formula & symmetry & system & measured & functional & remark & result \\
\hline
Cr2O3 & R-3c & - & ordered moment = 2.76 μB (for Cr, extrapolated to 0 K) & r2SCAN & - & highest magnetic moment on any atom 2.35 μB; saturation magnetization 0.00 T; energetic preference for ferromagnetism over the lowest-lying alternative ordering -73 meV per magnetic atom \\
L12 yttrium trialuminide & - & wavelength: 555, thickness: 10 & - & r2SCAN, for the best-conducting or the mean polarisation & above a zero of ε1 at 1.06 eV that is too damped to count & lowest plasmon energy ħω_p (highest-conductivity or averaged polarization) 14.89 eV \\
Ca4Ag3Ge & Pmn21 & - & - & r2SCAN & - & E_f -0.41 eV per atom \\
Al3As2Sb & I-4m2 & - & - & WC & doubtful & electron band mass 0.13 m₀ \\
CsNa2 & I4/mcm & - & - & r2SCAN & - & volume 63.1 Å3/atom \\
PdRuF7 & P21 & - & - & r2SCAN+rVV10 & - & highest magnetic moment on any atom 1.50 μB; saturation magnetization 0.00 T; energetic preference for ferromagnetism over the lowest-lying alternative ordering -5.8 meV per magnetic atom \\
ErRhGe & Pnma & (101) face & - & RPBE & - & Ead of H using RPBE -0.60 eV; DFT-RPBE CH3 adsorption energy 0.46 eV; ΔE_H* − ΔE_CH3* from RPBE -1.07 eV \\
IrRhNiAl3 & P4mm & - & - & PET-OMat-S (machine-learned potential) & - & elastic stiffness constant C44 114.9 GPa; Voigt-Reuss-Hill Poisson ratio ν_VRH 0.303; polycrystalline longitudinal sound velocity 5.763 km s⁻¹; speed of sound (shear waves, polycrystal) 3.062 km s⁻¹; Debye temperature (elastic) 432.1 K \\
molybdenum & - & under 10 GPa & Mo (Im-3m) at ambient pressure: a = 3.147 Å (powder, 298 K, X-ray diffraction), density = 10.22 g/cm³ (>99% pure) & PBEsol & - & lattice parameter a 3.095 Å; mass density 10.75 g cm⁻³; average nearest-neighbour interatomic distance 2.680 Å; min. Mo–1NN distance 2.680 Å; first-shell Mo bond distance (max.) 2.680 Å; ΔV/V0 -3.250 % \\
ScMnBi2 & P-3m1 & - & - & r2SCAN & - & μ0H_K from r2SCAN 11.6 T; r²SCAN magnetic hardness parameter 3.55; theoretical maximum energy product (r2SCAN) 42 kJ/m³; r2SCAN saturation magnetization μ_0M_s 0.46 T \\
potassium metal & Im-3m & - & density = 860 kg/m³ (at STP) & PBEsol & - & mass density 0.918 g cm⁻³ \\
KPdH4 & P4/mmm & - & - & r2SCAN & - & mass density 3.78 g cm⁻³; E_hull (compound itself excluded from the hull) 43 meV/atom; cohesive energy of the solid 2.58 eV per atom; DOS(EF) 0.06 per eV per atom \\
NaHTe & R3m & - & - & HSE06 & - & calculated minimum direct band gap 3.23 eV \\
AuSn3 & Pm-3m & - & - & r2SCAN & - & volume 24.3 Å3/atom \\
naquite (iron monosilicide) & - & - & - & r2SCAN+rVV10 & - & volume 10.6 Å3/atom \\
CdHgS2 & P3m1 & - & - & PBEsol & - & volume 25.2 Å3/atom \\
Pd5Ga3 & Pbam & - & - & PBE & - & mass density 10.25 g cm⁻³; E_hull (compound itself excluded from the hull) 11 meV/atom; cohesive energy of the solid 3.93 eV per atom; DOS(EF) 0.43 per eV per atom \\
KAuS2 & C2/m & - & - & HSEsol & - & calculated band-gap energy 1.50 eV \\
Y3Pt2 & R-3 & - & - & r2SCAN & - & E_f -1.13 eV per atom \\
Zr3FeB5 & Amm2 & - & - & PBE & - & E_f -0.73 eV per atom \\
silver(I) sulfide & P212121 & - & Ag2S (α, monoclinic, P21/c): density = 7.26 g/cm³ (X-ray) & r2SCANh & - & mass density 7.47 g cm⁻³; E_hull (compound itself excluded from the hull) 27 meV/atom \\
Na7O2Br3 & I4/mmm & - & - & HSE06 & - & calculated minimum direct band gap 3.42 eV \\
TiFe & Pm-3m & - & - & PBE & - & bulk elastic modulus 194 GPa \\
10^20.2 cm⁻³ Al-doped 4H-SiC from growth at 1600 °C and anion share 0.7 & - & - & - & r2SCAN & - & log10 of the free hole concentration p in cm⁻³ 19.77; base-10 logarithm of the compensating charge per cubic centimeter 16.1; supersaturation Δμ 0.158 eV \\
zinc(II) oxide & F-43m & biaxial ε∥ = +1%, (001) plane & unstrained ZnO (hexagonal, P63mc): density = 5606 kg/m³, or 5.606 g/cm³ (293 K) & PBEsol & - & mass density 5.713 g cm⁻³; average nearest-neighbour interatomic distance 1.973 Å; min. O–1NN distance 1.973 Å; first-shell O bond distance (max.) 1.973 Å; strain perpendicular to the (001) plane -1.587 % \\
BaGeP2 & I-42d & - & - & r2SCAN & - & magnetic moment 0.00 μ_B/atom \\
hafnium nickel stannide half-Heusler & - & - & shear modulus = 65.9 GPa (half-Heusler, isotropic polycrystal, printed as c44, RUS), Young's modulus = 161.1 GPa (half-Heusler, polycrystal, hot-pressed, RUS) & PBEsol & - & Hill-averaged shear modulus GH 84.35 GPa; modulus of elasticity (Hill average) 210.6 GPa; elastic stiffness constant C11 263.9 GPa; elastic stiffness constant C12 77.27 GPa; elastic stiffness constant C44 78.84 GPa \\
Ba2MnVO6 & Pmm2 & - & - & PBEsol & - & volume 12.1 Å3/atom \\
K2Al2Sb2O7 & P-3m1 & - & - & r2SCAN & - & calculated band-gap energy 3.85 eV \\
NaNCO & R3m & under 7.5 GPa & NaNCO (R3m) at ambient pressure: volume = 13.93 Å³/atom (diffraction) & PBEsol & - & volume 11.8 Å3/atom \\
TiRhCoAl & P4mm & - & - & PBE & doubtful & c-axis unscreened plasma energy 2.114 eV \\
pyrochlore ytterbium dititanate & - & - & - & r2SCAN & - & E_f -3.44 eV per atom \\